Computed values

Ga7BN8 (Cm, #8), gallium-on-nitrogen antisite defect (Ga_N), site 4b at 0.08 0.28 0.53 / r2SCAN with HSE06 band edges (remark: further charges may be stable) / N_unpaired (q = +4) 0.00 / N_unpaired (q = +3) 1 / N_unpaired (q = +2) 0.00 / N_unpaired (q = +1) 1 / N_unpaired (q = 0) 0.00 / N_unpaired (q = -1) 1
palladium thiophosphate (Pd3P2S8) (P-3m1, #164), neutral palladium vacancy defect (v_Pd), Pd-rich / r2SCAN+rVV10 / formation energy 2.69 eV
Ba2LaSbO6 (R-3), Sb vacancy / HSE06 / (+2/+3) charge transition level above the VBM 1.31 eV / (+2/+3) charge transition level below the CBM 4.54 eV / (+1/+2) charge transition level above the VBM 1.47 eV / (+1/+2) charge transition level below the CBM 4.39 eV / (−1/+1) charge transition level above the VBM 2.06 eV / (−1/+1) charge transition level below the CBM 3.79 eV
Ti2NaO3 (P-3m1, #164) / r2SCAN / formation enthalpy -2.67 eV per atom
RuHf2 (P-3m1, #164) / PBEsol+DMFT / maximum PM-phase persistent d-shell moment 0.054 Bohr magnetons / largest instantaneous d-shell magnetic moment 1.494 Bohr magnetons / m*/m_band 1.020
I41/amd Sn(110) on Pm-3m Ni3Si(111), fit 2 / r2SCAN+rVV10 / work of interfacial separation 2.47 J/m² / shortest film–substrate distance 2.46 Å / work function of Sn minus that of Ni3Si -0.596 eV
Pb4SnSe3Te2 (R3m), +1.5% biaxial strain in the (11-20) plane / PET-OMat-S (machine-learned potential) (remark: doubtful: the cells may differ in a second way, such as a distortion that only some of them made, so their differences needn't come from the stated change) / strain-induced change in total energy 1.435 meV per atom / average of the two in-plane principal stresses (tension taken as positive) 0.651 GPa
Zn5Ag4Pd (P4/mmm, #123) / r2SCAN / elastic tensor component C11 121 GPa / elastic tensor component C12 113 GPa / elastic tensor component C13 112 GPa / elastic tensor component C33 118 GPa / elastic tensor component C44 64.0 GPa / elastic tensor component C66 66.5 GPa
ZnPb2SSe2 (Imm2, #44) / r2SCAN / density 6.688 g cm⁻³ / nearest-neighbor distance averaged over all atoms 2.538 Å / unit-cell parameter a 4.158 Å / b-axis length 16.92 Å / unit-cell edge length c 4.729 Å / mean bond length between the Pb site and its 4 nearest neighbours 2.987 Å
dicopper tin trisulfide (Cu2SnS3) (Imm2, #44) / PBEsol (remark: without LO-TO splitting) / maximum zone-center phonon frequency (no LO-TO splitting) 341 cm⁻¹
RaSnF6 (R-3), at 6 GPa / HSE06+BSE / binding energy of the first direct exciton 1.880 eV / E_X (lowest bright state) 6.356 eV / n at 589 nm including e–h interaction 1.629
Zn7CuGe8O23F (Pm, #6), no spin / r2SCANh / formation enthalpy -1.65 eV per atom
silver difluoride (AgF2) (I4/mcm, #140), (101) facet, 8.6 Å film / LDA / calculated band-gap energy 0.00 eV [measured: bulk AgF2 (alpha-AgF2, Pbca): band gap 2.2 eV (ceramic, spectroscopic ellipsometry)]
Ti3Al8N12 (P31m, #157) / at 0 K, r2SCAN / maximum r_ij^S 20.02 pm/V / largest clamped electro-optic figure of merit n³r/ε with ε along the field 5.03 pm/V / maximum clamped electro-optic figure of merit n³r 329.8 pm/V
SiAs4Te7 (P-3m1, #164) / r2SCAN+rVV10 / electric field gradient V_zz at Si 0.47 ×10²¹ V/m² / quadrupole asymmetry parameter for silicon 0.00
InSiSe3 (P-31m, #162), at 300 K / r2SCAN+rVV10 / median phonon group velocity (heat-carrying modes, minimum-κ direction) 1.5 km s⁻¹ / median τ of heat-carrying phonons along the direction of lowest κ 64 ps
ordered In0.5Al0.5P0.25Sb0.75 (R3m, #160) / PET-OMat-S (machine-learned potential) / G_VRH 22.20 GPa / E_VRH 57.25 GPa / elastic constant C11 75.55 GPa / elastic constant C12 30.21 GPa / elastic constant C13 26.62 GPa / elastic constant C33 91.33 GPa
AuSr4 (Pm-3m, #221) / r2SCAN / shear modulus 10.8 GPa / Young modulus 27.2 GPa / Poisson's ratio 0.27 / density 3.80 g cm⁻³ / bulk modulus of elasticity 19.3 GPa / universal elastic anisotropy (A_U) 0.16
ZnCd2S3 (Imm2, #44), (010) facet / r2SCAN / surface formation energy 0.49 J/m²
Pu2Fr2O7 (C2/m, #12) / r2SCAN+U / electric field gradient V_zz at Fr 6.48 ×10²¹ V/m² / quadrupole asymmetry parameter for francium 0.68
PdSrBa2 (Immm, #71) / LDA (VWN) / density of states N(E) averaged over approximately E_F ± 0.2 eV 0.645 states/eV per atom
Cr3FeLi4O8 (C2/m, #12) / r2SCAN+U / volume per atom 8.8 Å^3/atom
CaFe4Sb12 (Im-3) / r2SCAN (remark: doubtful: the average over energy may be far from the value at the Fermi level itself, and can even change the other way) / density of states N(E) averaged over approximately E_F ± 0.4 eV 0.422 states/eV per atom
Mo2La3O10 (P1, #1) / r2SCAN+U / shear modulus 48.3 GPa / Young modulus 124 GPa / Poisson's ratio 0.29 / density 5.92 g cm⁻³ / bulk modulus of elasticity 92.8 GPa / universal elastic anisotropy (A_U) 0.55
RuZr6Te2 (P-62m, #189) / PBEsol with spin–orbit coupling / electron-phonon interaction constant λ_el-ph 0.57 / relative contribution of the three lowest phonon branches to λ 30 % / superconducting transition temperature 1.8 K / superconducting critical temperature T_c (anisotropic calculation) 2.0 K / T_c^McMillan 2.0 K / Tc (Allen-Dynes) 2.1 K
PdGa5 (I4/mcm) / r2SCAN / Pd 4d PDOS at E_F (states/eV/Pd atom) 0.11 / Ga 4s PDOS at E_F (states/eV/Ga atom) 0.058 / Ga 4p PDOS at E_F (states/eV/Ga atom) 0.15
β-mercuric sulfide, -1% uniaxial strain along [001] / r2SCAN / min. optical phonon freq. at Γ (imag. as negative) 155.2 cm⁻¹
C3H10NI (P2_1/m, #11) / r2SCAN+rVV10 / magnitude of the I quadrupole coupling constant 141 MHz / highest pure quadrupole resonance frequency of iodine 42.1 MHz
Rb2VCl6 (Immm) / r2SCAN+U+rVV10 / average spin moment m_s per V site including the moments it induces 1 Bohr magnetons
CuMnSeS (R3m) / r2SCAN / magnitude of the S quadrupole coupling constant 3.94 MHz / highest pure quadrupole resonance frequency of sulfur 2.01 MHz
C54 titanium digermanide (Fddd, #70) / r2SCAN / phonon energy at 50% accumulation of the 77 K electrical resistivity 17 meV
Ru2NbIn (Fm-3m) / r2SCAN / K/G 2.07 / longitudinal elastic wave velocity (v_l) 5.96 km s⁻¹ / transverse acoustic velocity 3.23 km s⁻¹ / average sound speed v_avg 3.61 km s⁻¹ / Debye temperature 427 K / minimum lattice thermal conductivity 1.1 W m-1 K-1